First-principles data

With HSE06+D3(BJ), we obtain for a sheet of GaInSe$_2$ (bilayer, 180° twist, Se on top of Se) a calculated VBM–CBM gap of 2.1 eV.
With HSE06, we obtain for Y$_2$CaF$_8$ (space group Fmm2) a calculated VBM–CBM gap of 9.5 eV.
Calculations on Rb4MoS4 (space group No. 215) with HSE06@PBE yield a calculated VBM–CBM gap of 1.4 eV.
Calculations on WRb$_2$F$_6$ (space group P-3m1) with r2SCAN+U yield a calculated VBM–CBM gap of 2.2 eV.
With G0W0 with spin-orbit coupling, we obtain for Sn$_3$Cd$_2$O$_8$ (space group P4$_3$32) a calculated VBM–CBM gap of 3.5 eV.
With HSE06, we obtain for AgLaS (space group P4/nmm) a calculated VBM–CBM gap of 0.0 eV.
In the lab, AgAlSe2 (I-42d) shows a band gap of 2.55 eV. With LDA, we obtain for chalcopyrite silver aluminum selenide (space group I-42d) a calculated VBM–CBM gap of 1.1 eV.
With MS1, we obtain for Mn$_2$HfAs$_2$ (space group I4/mmm) (biaxial ε$_∥$ = +0.5%, (110) plane) a calculated VBM–CBM gap of 0.0 eV.